Simulation summary

Calculations on trigonal cesium nonachlorodibismuthate [P-3m1, #164] with DFT-HSE06 yield a calculated minimum direct band gap of 3.93 eV. When Cs3Bi2Cl9 (Pnma) is measured, the smallest direct gap is 4.42 eV (295 K, continuum onset).

With r²SCAN's bands with HSE06's correction to the gap (with spin-orbit coupling), we obtain for CaLi4As2 [P63/mmc, #194] (temperature: 600, doping: 20) a calculated E_g with SOC (negative values indicate band overlap) of 1.32 eV.

With r²SCAN+rVV10, we obtain for Cs2MgTe2O6 [C2, #5] a magnetic moment of 0.0 μB per atom.

Calculations on CuYCl4 [I41/a, #88] with the Bethe-Salpeter equation (on r²SCAN's bands) yield a BSE binding energy of the lowest singlet exciton of 0.757 eV, an energy of the first bright exciton relative to the lowest singlet exciton of 0.000 meV, a total oscillator strength of the lowest bright exciton of 0.16 per nm³, a lowest bright exciton oscillator strength for optimally polarised light of 0.5 per nm³ and an energy of the lowest singlet exciton relative to the lowest triplet of 104.6 meV.

With DFT-PBE, we obtain for Al9Co8Ti13 [R3m, #160] a maximum atom-resolved spin moment of 0.530 μ_B.

Calculations on Mo7Rb3S14Cl3 [P1, #1] with r²SCAN+rVV10 yield a magnetic moment of 0.0 μB per atom.

With DFT-r2SCAN, we obtain for FeNi8S8 [Fm-3m, #225] a cell volume per atom of 15 A^3/atom.

With DFT-r2SCAN, we obtain for SrBaO2 [R-3m, #166] (-4.5% biaxial strain in the (0001) plane) a static dielectric constant ε_0 of 25.

With DFT-r2SCAN, we obtain for BaCaSi2O6 [P4/mmm] a ρ of 5.47 g/cc and a cohesive energy (E_coh) of 5.94 eV per atom.

With r²SCAN+rVV10, we obtain for Rb2N3Br [P4/mbm, #127] a pressure coefficient of the mean refractive index of 21.06 10⁻³ per GPa, a maximum stress-optic constant C of 9.5 per TPa, a maximum M_2 (longitudinal acoustic mode) of 10.16 10⁻¹⁵ s³/kg and a largest Brillouin scattering figure of merit n⁷p²/ρv of 191 10⁻⁹ m² s/kg.

Calculations on brannerite-type cadmium metavanadate(010) [C2/m, #12] (5.3 Å film) with vdW-DF-C09 yield a calculated electronic band gap of 2.1 eV.

Calculations on an isolated sheet of rhombohedral moly disulfide (3 layers) with PBE+D3(BJ) yield an energy of cleavage of 0.6 J/m^2.

Calculations on AlPdZr4 [I422, #97] with DFT-PBE yield a magnetic moment of 0.0 μB per atom.

With DFT (LDA), we obtain for RhHfGe [P-62m, #189] a density of states N(E) averaged over approximately E_F ± 0.2 eV of 0.661 states/eV per atom.

Calculations on an isolated sheet of Zr2S2SeTe [Pm, #6] (1 layer) with PBE+D3(BJ) yield an energy of cleavage of 0.4 J/m^2.

With DFT-r2SCAN, we obtain for SrNi5Ge2P [Cmcm] a ρ of 7.14 g/cc, a formation energy ΔE_cp relative to the most competing phases of 12 meV atom⁻¹, a cohesive energy (E_coh) of 4.55 eV per atom and a density of states at the Fermi energy of 0.51 per eV per atom.

Calculations on HfGeTe4 [Cmc21, #36] with r²SCAN+D4 yield a ρ of 7.00 g/cc and a formation energy ΔE_cp relative to the most competing phases of -17 meV atom⁻¹. When it is measured, the density is 7.35 g/cm³ (orthorhombic, 113 K, X-ray density).

Calculations on KNi4Se3 [P4/mmm] with r²SCAN+rVV10 yield a cell volume per atom of 17 A^3/atom.

With DFT-PBE, we obtain for SnBaAg2Se4 [I222, #23] a ρ of 5.56 g/cc, a formation energy ΔE_cp relative to the most competing phases of -30 meV atom⁻¹ and a cohesive energy (E_coh) of 3.32 eV per atom. In the lab, it shows a density of 5.941 g/cm³ (orthorhombic, calculated from X-ray cell).

With DFT-PBEsol, we obtain for carborundum [P3m1, #156] (-1% uniaxial strain along [1-100]) an average strain perpendicular to the loading direction of 0.146 %.

With DFT-r2SCAN, we obtain for LaIr2Si2N [I4/mmm] a ρ of 10.27 g/cc, a formation energy ΔE_cp relative to the most competing phases of -66 meV atom⁻¹ and a density of states at the Fermi energy of 0.29 per eV per atom.

Calculations on Rb2TaCl4F2 [C2/m] with r²SCAN+rVV10 yield a cell volume per atom of 25 A^3/atom.

Calculations on FeNb5B2 [I4/mcm, #140] with DFT-r2SCAN yield a ρ of 7.95 g/cc, a cohesive energy (E_coh) of 6.50 eV per atom and a density of states at the Fermi energy of 0.573 per eV per atom.

Calculations on ReK5O6 [C2/m, #12] with DFT-r2SCAN yield a cell volume per atom of 17 A^3/atom.

Calculations on Sr3Mn2O8 [Cm, #8] with r²SCAN+U yield a cell volume per atom of 12 A^3/atom.

Calculations on Pt3Hf [P63/mmc, #194] with DFT-r2SCAN yield a cell volume per atom of 16 A^3/atom.

With rVV10, we obtain for an isolated sheet of CoC2N2S2 [C2/m, #12] (3 layers) an energy of cleavage of 0.3 J/m^2.

With Stillinger-Weber (force field), we obtain for zinc-blende CdS [F-43m] (at 2 GPa) a cell volume per atom of 24 A^3/atom. Measurements on CdS (F-43m) at ambient pressure find a volume of 24.81 Å³/atom (diffraction).

With PBE+D3(BJ), we obtain for GaAg [P-6m2, #187] a frequency of the lowest Γ-point optical mode (negative values denote imaginary frequencies) of 83.11 cm-1.

With MACE-MPA-0+D3(BJ) (machine-learned potential), we obtain for HfTi3O8 [Immm] (remark: doubtful: the cell and its end members may not have kept one structure) an E_mix (ref. TiO2 and HfO2, both P42/mnm) of 17.66 meV atom⁻¹.

Calculations on an isolated sheet of BiSnSbTe4 [R3m, #160] (1 layer) with DFT (LDA) yield an E_form of -0.2 eV per atom.

Calculations on arsenious oxide [Cc, #9] with DD-r²SCANH with spin-orbit coupling yield a calculated electronic band gap of 6.3 eV. When As2O3 (monoclinic, P21/c) is measured, the band gap is 4.0 eV.